According to Boltzmann equation in the hybrid HSE06, n = 2 Ruddlesden–Popper Sr3Ti2O7 (temperature: 300) has a mean phonon thermal conductivity at 300 K from Boltzmann transport with the HSE06 hybrid functional of 4.44 W m⁻¹ K⁻¹, a lowest directional lattice thermal conductivity at 300 K from the Boltzmann transport equation with HSE06 of 2.62 W m⁻¹ K⁻¹, an anisotropy factor κ_lat(max)/κ_lat(min) at T = 300 K from the BTE with the HSE06 hybrid functional of 2.04, a mean relative phonon linewidth at 300 K (BTE, HSE06) of 4.46 % and a coherence (tunnelling) conductivity normalised to total κL at 300 K (HSE06 + BTE) of 18.84 %. According to Boltzmann equation in the hybrid HSE06, monoclinic Ag2HgGeS4 (No. 7) (temperature: 300) has a mean phonon thermal conductivity at 300 K from Boltzmann transport with the HSE06 hybrid functional of 0.53 W m⁻¹ K⁻¹, a lowest directional lattice thermal conductivity at 300 K from the Boltzmann transport equation with HSE06 of 0.512 W m⁻¹ K⁻¹, an anisotropy factor κ_lat(max)/κ_lat(min) at T = 300 K from the BTE with the HSE06 hybrid functional of 1.08, a mean relative phonon linewidth at 300 K (BTE, HSE06) of 6.95 % and a coherence (tunnelling) conductivity normalised to total κL at 300 K (HSE06 + BTE) of 24.61 %. According to Boltzmann equation in the hybrid HSE06, orthorhombic LAO (LaAlO3) (No. 74) (temperature: 300, grain: 20) has a mean phonon thermal conductivity at 300 K from Boltzmann transport with the HSE06 hybrid functional of 9.79 W m⁻¹ K⁻¹, a lowest directional lattice thermal conductivity at 300 K from the Boltzmann transport equation with HSE06 of 8.53 W m⁻¹ K⁻¹, an anisotropy factor κ_lat(max)/κ_lat(min) at T = 300 K from the BTE with the HSE06 hybrid functional of 1.22, a mean relative phonon linewidth at 300 K (BTE, HSE06) of 2.17 %, a coherence (tunnelling) conductivity normalised to total κL at 300 K (HSE06 + BTE) of 7.54 % and an average lattice thermal conductivity at 300 K for a grain size of 20 nm (HSE06) of 6.3 W m⁻¹ K⁻¹. As measured, LaAlO3 (R-3c) has a thermal conductivity of 9 W/(m K) (295 K). According to Boltzmann equation in the hybrid HSE06, hexagonal ScGaO3 (No. 185) (temperature: 300) has a mean phonon thermal conductivity at 300 K from Boltzmann transport with the HSE06 hybrid functional of 11.86 W m⁻¹ K⁻¹, a lowest directional lattice thermal conductivity at 300 K from the Boltzmann transport equation with HSE06 of 11.75 W m⁻¹ K⁻¹, an anisotropy factor κ_lat(max)/κ_lat(min) at T = 300 K from the BTE with the HSE06 hybrid functional of 1.03, a mean relative phonon linewidth at 300 K (BTE, HSE06) of 1.91 % and a coherence (tunnelling) conductivity normalised to total κL at 300 K (HSE06 + BTE) of 7.15 %. According to Boltzmann equation in the hybrid HSE06, BaSnIr2O6 (C2/m) (temperature: 300) has a mean phonon thermal conductivity at 300 K from Boltzmann transport with the HSE06 hybrid functional of 11.85 W m⁻¹ K⁻¹, a κL along the lowest-κL direction (HSE06, 300 K) of 2.51 W m⁻¹ K⁻¹, a maximum-to-minimum directional phonon thermal conductivity ratio at 300 K from HSE06 of 7.3, a mean fractional phonon linewidth ⟨Γ/ω⟩ at T = 300 K from HSE06 of 0.9 % and a coherence (tunnelling) conductivity normalised to total κL at 300 K (HSE06 + BTE) of 2.49 %.